First-principles data

Q: What does r2SCAN give for Mo2MnB2 (P4/mbm)?
A: The bulk modulus is 276 GPa.

Q: What does PBEsol give for SrLaAu3 (Cmcm)?
A: The bulk modulus is 64 GPa.

Task: estimate the r²SCAN+U result for NiFe2O4 (Pmma).
Answer: bulk modulus 192 GPa
When NiFe2O4 (Fd-3m) is measured, the bulk modulus is 198.2 GPa (single crystal, from measured single-crystal elastic constants).

Q: What does r²SCAN+rVV10 give for ordered Hf0.5Ti0.5Te2 (P2/m)?
A: The bulk modulus is 29 GPa.

Task: estimate the r²SCAN+rVV10 result for BaZnOTe (P63mc).
Answer: bulk modulus 50 GPa

Q: What does r2SCAN give for Sr4IrGa3 (Pmm2)?
A: The bulk modulus is 37 GPa.

Task: estimate the r2SCAN result for BaCu2GaGe (P4/nmm).
Answer: bulk modulus 63 GPa

Task: estimate the HSEsol result for layered perovskite Sr2RuO4.
Answer: bulk modulus 156 GPa

Task: estimate the r2SCAN result for WNiPd (Pmmn).
Answer: bulk modulus 266 GPa

Task: estimate the PBEsol result for HfTiZnIn (P4mm).
Answer: bulk modulus 113 GPa

Task: estimate the GAM result for Pb2AlTaO6 (Fm-3m).
Answer: bulk modulus 162 GPa

Q: What does r²SCAN+rVV10 give for Nb3Mo3AlSn (R3)?
A: The bulk modulus is 203 GPa.

Task: estimate the r²SCAN+U result for CaFeP4O12 (C2/c).
Answer: bulk modulus 53 GPa

Task: estimate the r²SCAN+U result for Ba2CoMoO6 (Fm-3m).
Answer: bulk modulus 140 GPa

Q: What does r2SCAN give for Na5H7Se4O18 (P-1)?
A: The bulk modulus is 35 GPa.

Q: What does r2SCAN give for Si (P2221)?
A: The bulk modulus is 90 GPa.
Experiment gives Si (diamond, Fd-3m) a bulk modulus of 97.9 GPa (isothermal).

Q: What does r²SCAN+U give for TlNiCo3O8 (C2/m)?
A: The bulk modulus is 104 GPa.

Q: What does r2SCAN give for LaMgCuGa2 (I-4m2)?
A: The bulk modulus is 72 GPa.

Task: estimate the r2SCAN result for BaPdSeO6 (P312).
Answer: bulk modulus 108 GPa

Task: estimate the r2SCAN result for MgMnZn6 (Pmm2).
Answer: bulk modulus 80 GPa

Q: What does r2SCAN give for PtIn7GeO8 (F-43m)?
A: The bulk modulus is 125 GPa.

Task: estimate the vdW-DF2 result for K2CdBr4 (C2/m).
Answer: bulk modulus 17 GPa

Task: estimate the r²SCAN+rVV10 result for Ta2CSe2 (R-3m).
Answer: bulk modulus 69 GPa

Task: estimate the r²SCAN+rVV10 result for Y4AuTe3 (Cmmm).
Answer: bulk modulus 63 GPa